Simulation summary

Experimentally, CuI (F-43m) has a linear thermal expansion coefficient of 19.2 10⁻⁶/K, a heat capacity of 54.1 J/(mol K) (298 K) and a standard entropy of 96.6 J/(mol K) (marshite, 298 K). At the PET-OMAD-S (machine-learned potential) level, zinc blende copper iodide (CuI) shows a mean coefficient of linear thermal expansion at T = 300 K of 12.97 10⁻⁶/K, an average Grüneisen parameter at 300 K of 1.237, a C_p(300 K) of 49.28 J/(mol K) and an absolute entropy at 298.15 K of 89.80 J/(mol K).

In the lab, Mg2Ge (Fm-3m) shows a linear thermal expansion coefficient of 15 10⁻⁶/K (300 K, quoted from Chung et al.), a Grüneisen parameter of 1.38 (high-temperature value, thermal expansion), a heat capacity of 16.62 cal/(mol K) (298 K) and a standard entropy of 20.67 cal/(mol K) (298 K). According to PBEsol, antifluorite magnesium germanide (Mg2Ge) has a mean coefficient of linear thermal expansion at T = 300 K of 15.36 10⁻⁶/K, an average Grüneisen parameter at 300 K of 1.375, a C_p(300 K) of 70.65 J/(mol K) and an absolute entropy at 298.15 K of 88.83 J/(mol K).